Ba6AsSe2Br3 [C2/m] by r²SCAN+rVV10 -> formation energy -2.1 eV per atom
BiIrO4 [C2/c] by r²SCAN -> nearest neighbours (Ir–O) 1.94 Å, nearest neighbours (Bi–O) 2.16 Å
PrAuBi2 [P4/nmm] by r²SCAN+rVV10 (remark: metallic, and in good metals electrons carry most of the heat) -> bulk over shear modulus 2.91, longitudinal sound speed 2.96 km/s, transverse sound speed 1.43 km/s, mean sound speed 1.61 km/s, Debye temperature 160 K, minimum lattice thermal conductivity 0.36 W/(m K)
TlAgI2 [I4/mcm], mobile holes (h⁺) by HSE06 + SOC -> highest power factor over relaxation time (with a coefficient of at least 100 microvolt per K, 300 K) 2.9 ×10¹⁰ W/(m K² s)
C17H10ClF4N3 [P-1] by r²SCAN+rVV10 -> energy above hull 376 meV/atom, cohesive energy 5.15 eV/atom, density 1.69 g/cm³
LiTa3O8(010) surface [C2/c], 2 O termination above 2 O and Ta by r²SCAN -> surface energy 1.2 J/m²
CaRhIn [Pnma] by r²SCAN -> electrons per atom (filled shells, Rh 4d) 8.7, band centre from the Fermi level (filled shells, Rh 4d) -1.90 eV, electrons per atom (filled shells, In 5s) 1.3, band centre from the Fermi level (filled shells, In 5s) -5.82 eV, electrons per atom (filled shells, In 5p) 2.3, band centre from the Fermi level (filled shells, In 5p) -2.56 eV
Cu2Sc2Ge4O13 [P21/m] by r²SCAN+U -> shear modulus 44 GPa, Young's modulus 114 GPa
Tl2AcScTe4 [P2/m] by r²SCAN+rVV10 -> mean Bader charge (Tl) 0.49 e, mean Bader charge (Sc) 1.71 e, mean Bader charge (Ac) 1.86 e, mean Bader charge (Te) -1.14 e
zircon-type samarium orthoarsenate, electrons in the conduction band by r²SCAN + SOC -> highest power factor over relaxation time (with a coefficient of at least 100 microvolt per K, 600 K) 7.7 ×10¹⁰ W/(m K² s), highest power factor over relaxation time (with a coefficient of at least 100 microvolt per K, 900 K) 15 ×10¹⁰ W/(m K² s)
Pr2Co15Ga2 [R-3m] by r²SCAN -> mean Bader charge (Pr) 1.47 e, mean Bader charge (Co) -0.21 e, mean Bader charge (Ga) 0.14 e
Cs3NdCl6 [Pbcm] by r²SCAN+rVV10 -> volume 35 Å³ per atom; vs lab value: volume = 36.60 Å³/atom (diffraction)
V6GaAs [Pm-3] by r²SCAN -> interband ε2 (0.5 eV) 73, interband ε2 (0.75 eV) 46, interband ε2 (1 eV) 40, interband ε2 (1.25 eV) 42, interband ε2 (1.5 eV) 37, interband ε2 (2 eV) 32
Co2NbSi3 [P-4m2] by HSE (remark: without LO-TO splitting) -> highest zone-center phonon 396 cm⁻¹
chalcopyrite zinc germanium diphosphide [I-42d], P 2p3/2 core level by HSE -> binding energy from the valence band top 128.27 eV
LiUO2(PO4)·4H2O [P4/n] by r²SCAN+rVV10 and r²SCAN -> hole Frohlich coupling 11.7, mean longitudinal polar phonon 60 meV
ErWO4Br [P-1] by r²SCAN -> elastic constant (C24) 5.0 GPa, elastic constant (C25) -1.6 GPa, elastic constant (C26) 2.2 GPa, elastic constant (C34) 3.8 GPa, elastic constant (C35) 4.0 GPa, elastic constant (C36) 0.8 GPa
Y2MgIr4Ga3 [P-4m2] by r²SCAN -> interband ε2 (0.5 eV) 50, interband ε2 (0.75 eV) 36, interband ε2 (1 eV) 26, interband ε2 (1.25 eV) 23, interband ε2 (1.5 eV) 23, interband ε2 (2 eV) 22
Mg7CoMo16O32 [I-42m] by r²SCAN+U -> magnetic moment 0.1 μB per atom
La5Ir2AgIn2 [P4/mbm] by r²SCAN -> field gradient Vzz (Ag) -1.86 ×10²¹ V/m², field gradient's asymmetry (Ag) 0.00, field gradient Vzz (In) 6.15 ×10²¹ V/m², field gradient's asymmetry (In) 0.18, quadrupole coupling size (In) 115 MHz, highest NQR line (In) 19.1 MHz
K3TaO4 [I-42m] by r²SCAN -> nearest neighbours (Ta–O) 1.86 Å, nearest neighbours (K–O) 2.62 Å
EuMnO3 [Pnma] by LDA -> elastic constant C33 293 GPa, elastic constant C44 96.6 GPa, elastic constant C66 96.2 GPa
BaAu4Al8Si [I4/mmm] by r²SCAN -> states at Fermi level with spin-orbit coupling 0.25 per eV per atom
Mn2FeNi [I-4m2] by r²SCAN + SOC -> orbital moments (spins along c, Ni) 0.029 μB, orbital moments (spins along a, Ni) 0.034 μB